First-principles data

r2SCAN+U gives tetragonal Sr2NiO3Cl (#129) a magnetisation of 0.11 T and a spin polarisation at Fermi level of 100 %.
DFT-r2SCAN gives tetragonal NiPt (#129) a magnetisation of 0.46 T and a spin polarisation at Fermi level of -53 %. When Ni0.5Pt0.5 (alloy, Fm-3m) is measured, the saturation moment per atom is 0.22 μB (average moment per atom).
DFT-r2SCAN predicts that SrPtRuO6 (P312) has a magnetisation of 0.19 T and a spin polarisation at Fermi level of 100 %.
DFT-r2SCAN predicts that monoclinic La3Ga2 (#15) has a magnetisation of 0.048 T and a spin polarisation at Fermi level of -1 %.
DFT-r2SCAN predicts that orthorhombic V5Ru6In (#71) has a magnetisation of 0.24 T and a spin polarisation at Fermi level of 74 %.
DFT-r2SCAN gives trigonal ScZrAu2Zn2 (#164) a magnetisation of 0.093 T and a spin polarisation at Fermi level of 27 %.
DFT-r2SCAN predicts that monoclinic Na3PaNp2S6 (#12) has a magnetisation of 0.41 T and a spin polarisation at Fermi level of 100 %.
DFT-r2SCAN gives orthorhombic Hf4MnCo3 (#47) a magnetisation of 0.22 T and a spin polarisation at Fermi level of 44 %.
DFT-r2SCAN gives tetragonal Li2SrNbF8 (#82) a magnetisation of 0.081 T.
DFT-r2SCAN gives orthorhombic V2Ni3Ga (#65) a magnetisation of 0.69 T and a spin polarisation at Fermi level of 16 %.
DFT-r2SCAN gives monoclinic Ag2NpO2(PO4)2 (#12) a magnetisation of 0.055 T.
r2SCAN+U gives tetragonal Cd2UF8 (#121) a magnetisation of 0.14 T.
DFT-r2SCAN predicts that Ca2Ni4ZnGa3 (P-4m2) has a magnetisation of 0.040 T and a spin polarisation at Fermi level of 2 %.
DFT-r2SCAN gives Y8RuAu2 (C2/m) a magnetisation of 0.024 T and a spin polarisation at Fermi level of 19 %.
DFT-r2SCAN gives Ti3VFe8 (R3m) a magnetisation of 0.92 T and a spin polarisation at Fermi level of -23 %.
DFT-r2SCAN predicts that Ra3EuNb2O9 (P-3m1) has a magnetisation of 0.35 T and a spin polarisation at Fermi level of 98 %.
DFT-r2SCAN gives monoclinic lithium ytterbium polyphosphate (LiYbP4O12) (#15) a magnetisation of 0.053 T.
r2SCAN+U+rVV10 predicts that tetragonal In2CrBr4 (#139) has a magnetisation of 0.21 T and a spin polarisation at Fermi level of 100 %.
DFT-r2SCAN predicts that orthorhombic Eu2RuRh4B4 (#69) has a magnetisation of 1.00 T and a spin polarisation at Fermi level of 47 %.
r2SCAN+U+rVV10 gives triclinic AgCu2PdCl6 (#2) a magnetisation of 0.056 T and a spin polarisation at Fermi level of 100 %.
r2SCAN+U predicts that tetragonal Ra2Cu3O4Cl2 (#139) has a magnetisation of 0.051 T.
r2SCAN+U gives monoclinic NaV(AsO4)(CO3) (#4) a magnetisation of 0.076 T.
r2SCAN+rVV10 predicts that monoclinic MgPu2Br6 (#12) has a magnetisation of 0.51 T.
DFT-r2SCAN gives trigonal Ba3ScTi2O9 (#164) a magnetisation of 0.058 T and a spin polarisation at Fermi level of -96 %.
DFT-r2SCAN predicts that CaNi5Sn (Pnma) has a magnetisation of 0.17 T and a spin polarisation at Fermi level of -35 %.
r2SCAN+U gives Ca2MnRhO6 (C2/m) a magnetisation of 0.43 T and a spin polarisation at Fermi level of -100 %.
DFT-r2SCAN gives Zr3Cu2Zn4 (Cccm) a magnetisation of 0.016 T and a spin polarisation at Fermi level of 3 %.
r2SCAN+rVV10 predicts that K2Ce2MnSe6 (C2/m) has a magnetisation of 0.17 T.
DFT-r2SCAN predicts that orthorhombic Sc2Cu2Zn (#71) has a magnetisation of 0.026 T and a spin polarisation at Fermi level of 17 %.
DFT-r2SCAN gives tetragonal TiNi3Pt4 (#139) a magnetisation of 0.31 T and a spin polarisation at Fermi level of -61 %.
r2SCAN+U gives RbCe2Cl6 (C2/c) a magnetisation of 0.11 T.
r2SCAN+U gives rhombohedral SrNi(SeO4)2 (#148) a magnetisation of 0.15 T.